DFT results

compound, symmetry, case, method, remark, result, experiment
blue gold (AuIn2), -, at 3 GPa, DFT (PBEsol), -, length of lattice vector a 6.445 Å; volumetric mass density 10.58 g/cc; average distance from each atom to its closest neighbor 2.791 Å; shortest In–neighbor distance in the first coordination shell 2.791 Å; distance from In to its farthest first-shell neighbor 2.791 Å; volume change -3.545 %, "AuIn2 (Fm-3m) at ambient pressure: density 10.3 g/cm³; AuIn2 (fluorite, Fm-3m) at ambient pressure: a = 6.502 Å"
TiWMoNi, F-43m, -, DFT (PBEsol), -, length of lattice vector a 6.110 Å; volumetric mass density 11.25 g/cc; average distance from each atom to its closest neighbor 2.646 Å, -
antifluorite Na2S, Fm-3m, -, DFT (PBEsol), -, length of lattice vector a 6.497 Å; volumetric mass density 1.890 g/cc; average distance from each atom to its closest neighbor 2.813 Å; shortest S–neighbor distance in the first coordination shell 2.813 Å; distance from S to its farthest first-shell neighbor 2.813 Å, "a = 6.53 Å (fluorite, X-ray diffraction), density 1.856 g/cm³ (C1)"
MgCu2O3, "P4mm, #99", at 3 GPa, rev-vdW-DF2, -, length of lattice vector a 3.819 Å; c 9.220 Å; volumetric mass density 4.926 g/cc; average distance from each atom to its closest neighbor 1.943 Å; shortest Mg–neighbor distance in the first coordination shell 1.984 Å; distance from Mg to its farthest first-shell neighbor 2.022 Å, -
hexagonal rhenium diboride, -, -, DFT (PBEsol), -, length of lattice vector a 2.892 Å; c 7.449 Å; volumetric mass density 12.79 g/cc; average distance from each atom to its closest neighbor 1.952 Å; shortest Re–neighbor distance in the first coordination shell 2.222 Å; distance from Re to its farthest first-shell neighbor 2.246 Å, "a = 2.9, c = 7.478 Å (hexagonal, powder), density 12.7 g/cm³"
Ti2Cd, "I4/mmm, #139", +0.8% biaxial strain in the (001) plane, DFT (PBEsol), -, length of lattice vector a 2.839 Å; c 13.21 Å; volumetric mass density 6.494 g/cc; average distance from each atom to its closest neighbor 2.808 Å; shortest Ti–neighbor distance in the first coordination shell 2.792 Å; distance from Ti to its farthest first-shell neighbor 3.076 Å, "unstrained Ti2Cd (I4/mmm): a = 2.865, c = 13.42 Å (powder, X-ray diffraction)"
AlB2N3, "Cmcm, #63", at 4 GPa, rev-vdW-DF2, -, length of lattice vector a 2.664 Å; lattice parameter b 14.34 Å; c 6.036 Å; volumetric mass density 2.611 g/cc; average distance from each atom to its closest neighbor 1.485 Å, -
InAlN2, "R-3m, #166", -, DFT (PBEsol), -, length of lattice vector a 3.076 Å; c 15.28 Å; volumetric mass density 6.759 g/cc; average distance from each atom to its closest neighbor 2.139 Å, -
lithium niobite (LiNbO2), -, +0.75% biaxial strain in the (0001) plane, DFT (PBEsol), -, length of lattice vector a 2.913 Å; c 10.36 Å; volumetric mass density 5.750 g/cc; average distance from each atom to its closest neighbor 2.119 Å; shortest Nb–neighbor distance in the first coordination shell 2.131 Å; distance from Nb to its farthest first-shell neighbor 2.131 Å, "unstrained LiNbO2 (hexagonal, P63/mmc): a = 2.906, c = 10.447 Å (X-ray powder diffraction)"
Ge2Si3C3Sn2, "R3m, #160", -, DFT (PBE), -, length of lattice vector a 3.627 Å; c 45.20 Å, -
sudburyite (palladium antimonide), "P6_3/mmc, #194", +2% biaxial strain in the (0001) plane, DFT (PBEsol), -, length of lattice vector a 4.169 Å; c 5.464 Å; volumetric mass density 9.213 g/cc; average distance from each atom to its closest neighbor 2.750 Å; shortest Sb–neighbor distance in the first coordination shell 2.768 Å; distance from Sb to its farthest first-shell neighbor 2.768 Å, "unstrained PdSb (NiAs type (B8), P63/mmc): a = 4.08, c = 5.59 Å; unstrained PdSb (sudburyite, P63/mmc): density 9.37 g/cm³ (directly measured)"
O3-sodium cobalt oxide, -, -0.5% biaxial strain in the (0001) plane, r2SCAN meta-GGA, -, length of lattice vector a 2.870 Å; c 15.50 Å; volumetric mass density 5.135 g/cc; average distance from each atom to its closest neighbor 2.022 Å; shortest O–neighbor distance in the first coordination shell 1.931 Å; distance from O to its farthest first-shell neighbor 1.931 Å, "unstrained NaCoO2 (O3-type layered, R-3m): a = 2.886, c = 15.587 Å (300 K, hexagonal setting, synchrotron powder XRD)"
Hf2TiN3, "P-3m1, #164", -4.5% biaxial strain in the (0001) plane, DFT (PBEsol), -, length of lattice vector a 2.988 Å; c 7.892 Å; volumetric mass density 12.16 g/cc; average distance from each atom to its closest neighbor 2.154 Å; shortest Hf–neighbor distance in the first coordination shell 2.196 Å; distance from Hf to its farthest first-shell neighbor 2.205 Å, -
In2Ga2AlN5, "C222_1, #20", -0.5% uniaxial strain along [010], DFT (PBE), -, length of lattice vector a 4.709 Å; lattice parameter b 23.62 Å; c 4.709 Å; volumetric mass density 5.910 g/cc; average distance from each atom to its closest neighbor 2.006 Å; shortest N–neighbor distance in the first coordination shell 1.920 Å, -
Y2C (diyttrium carbide), "R-3m, #166", +1.5% uniaxial strain along [0001], DFT (PBEsol), -, length of lattice vector a 3.557 Å; c 18.54 Å; volumetric mass density 4.655 g/cc; average distance from each atom to its closest neighbor 2.453 Å; shortest C–neighbor distance in the first coordination shell 2.453 Å; distance from C to its farthest first-shell neighbor 2.453 Å, "unstrained Y2C (anti-CdCl2 type, R-3m): a = 3.617, c = 17.96 Å"
WO3, P21/c, "N substituting for O (site 3 of 3), 4.17% N", DFT (PBEsol), doubtful, length of lattice vector a 5.369 Å; lattice parameter b 5.365 Å; c 7.687 Å; volumetric strain based on volume per atom 1.194 %, -
hexagonal potassium antimonide, -, -, r2SCAN meta-GGA, -, length of lattice vector a 6.076 Å; c 10.77 Å; volumetric mass density 2.305 g/cc; average distance from each atom to its closest neighbor 3.546 Å, "a = 6.03, c = 10.69 Å (α), density 2.35 g/cm³ (Na3As type)"
Ag (elemental silver), -, -, DFT (PBEsol), -, length of lattice vector a 4.053 Å; volumetric mass density 10.77 g/cc; average distance from each atom to its closest neighbor 2.866 Å; shortest Ag–neighbor distance in the first coordination shell 2.866 Å; distance from Ag to its farthest first-shell neighbor 2.866 Å, "a = 4.079 Å (fcc, X-ray diffraction), density 10.5 g/cm³ (pure)"
tetragonal calcium acetylide, -, +1% uniaxial strain along [110], r2SCAN meta-GGA, -, length of lattice vector a 3.888 Å; c 6.402 Å; volumetric mass density 2.199 g/cc; average distance from each atom to its closest neighbor 1.694 Å; shortest Ca–neighbor distance in the first coordination shell 2.574 Å; distance from Ca to its farthest first-shell neighbor 2.836 Å, "unstrained CaC2 (I, I4/mmm): density 2.23 g/cm³ (X-ray density); unstrained CaC2 (I, tetragonal, I4/mmm): a = 3.89, c = 6.38 Å"
WMoS4, R3m, "In substituting for Mo, 1 in 4", PBE+D3(BJ), -, length of lattice vector a 3.227 Å; c 35.54 Å; average bond length at the dopant site (6 nearest neighbors) 2.539 Å; volumetric strain based on volume per atom 3.063 %, -
CsMn2P2, I4/mmm, -, DFT (PBEsol), -, length of lattice vector a 3.751 Å; c 14.47 Å, "a = 4.098, c = 14.215 Å (diffraction)"
ZrTiN, "Pmn2_1, #31", -, DFT (PBEsol), -, length of lattice vector a 3.143 Å; lattice parameter b 5.150 Å; c 5.146 Å; volumetric mass density 6.105 g/cc; average distance from each atom to its closest neighbor 2.130 Å, -
D022 TaAl3, I4/mmm, at 9 GPa, DFT (PBEsol), -, length of lattice vector a 3.757 Å; c 8.333 Å; volumetric mass density 7.393 g/cc; average distance from each atom to its closest neighbor 2.657 Å; shortest Al–neighbor distance in the first coordination shell 2.657 Å; distance from Al to its farthest first-shell neighbor 2.805 Å, "TaAl3 (D022, I4/mmm) at ambient pressure: a = 3.839, c = 8.535 Å; TaAl3 (I4/mmm) at ambient pressure: density 7.02 g/cm³ (given as specific gravity)"
AlN (aluminum nitride), -, +2% biaxial strain in the (0001) plane, DFT (PBEsol), -, length of lattice vector a 3.177 Å; c 4.925 Å; volumetric mass density 3.162 g/cc; average distance from each atom to its closest neighbor 1.910 Å; shortest Al–neighbor distance in the first coordination shell 1.910 Å; distance from Al to its farthest first-shell neighbor 1.916 Å, "unstrained AlN (P63mc): density 3.3 g/cm³ (ceramic, AlN > 97%); unstrained AlN (hexagonal, P63mc): a = 3.11, c = 4.979 Å"